Simulation summary

Calculations on HI2 (C2/m) with r²SCAN+rVV10 yield a bandwidth of hyperbolic dispersion of 2.14 eV and an average interband dielectric loss factor ε″ over the 800–2500 nm band of 7.7.
With HSE, we obtain for TlMo2O2Cl7 (P-1) a max abs(m) in Mo atomic spheres of 0.38 μ_B.
With r²SCAN, we obtain for SrYRu2Si2 (P4mm) a plasma energy of 2.67 eV, an rms band velocity at the Fermi level of 3.02 ×10⁵ m/s, an interconnect figure of merit ρλ of 21.7 ×10⁻¹⁶ Ω m², a plasma frequency along the direction where it is lowest of 2.55 eV, a highest plasma frequency ωp in any direction of 2.89 eV and a resistivity–mean free path product along the best axis of 19.7 ×10⁻¹⁶ Ω m².
With r²SCAN+rVV10, we obtain for C32H20Co2N2O8 (C2/m) a bulk modulus B0 of 20 GPa.
Calculations on LaSe(100) grown on Ba2ZnN2(001) with r²SCAN+rVV10 yield a shortest interatomic distance across the interface of 2.33 angstrom.
Calculations on RbAgHfS3 (P2_1/m) with r²SCAN yield an effective electron mass in the b direction of 0.38 m_0, an effective mass of electrons at an angle of 9° to the crystallographic a axis of 1.7 m_0 and an electron effective mass along a direction 9° from the reciprocal axis c* of 7.9 m_0.
Calculations on ZnBeS2 (I-42d) (calculated at 300 K) with r²SCAN yield a 100 × F_cubic/F_harmonic at classical thermal displacements of 17, a four-phonon percentage of the total scattering rate of heat-carrying phonons of 7 and a tunnelling contribution as a percentage of thermal conductivity of 1.
Calculations on rhombohedral dibismuth tritelluride (R-3m) (calculated at 300 K) with r²SCAN+rVV10 yield a lattice thermal conductivity of 1.7 W/(m·K), a κL (isotopically pure) of 1.7 W/(m·K), a polycrystalline lattice thermal conductivity (100 nm grain size) of 1.2 W/(m·K), a phononic thermal diffusivity of 1.5 mm²/s, a heat capacity at constant volume (Cv) of 1.16 MJ/(m³ K) and a mode-heat-capacity-weighted average anharmonic linewidth as a percentage of frequency of 2.1. As measured, Bi2Te3 (R-3m) has a thermal conductivity of 1.6 W/(m K) (300 K).
Calculations on Hf4CuSnC2 (P-6m2) with r²SCAN yield an interband ε2 at 3 eV of 13 and an interband ε2 at 5 eV of 10.
Calculations on Ti3TaMo8 (Immm) with PBEsol+DMFT yield a maximum dynamically screened moment of a d shell in the paramagnetic state of 0.093 μ_B, an instantaneous d-shell moment (maximum over sites) of 1.754 μ_B and a m*/m_band of 1.103.
With an optimally tuned hybrid with spin-orbit coupling, we obtain for PbZrO4 (I4_1/a) a calculated band gap of 3.1 eV.
Calculations on In3AlP3As (Amm2) ((010) plane strained biaxially by -2.4%) with GGA-PBEsol (remark: doubtful) yield an average ε∞ of 10.70 and an isotropically averaged refractive index n(λ → ∞) of 3.270.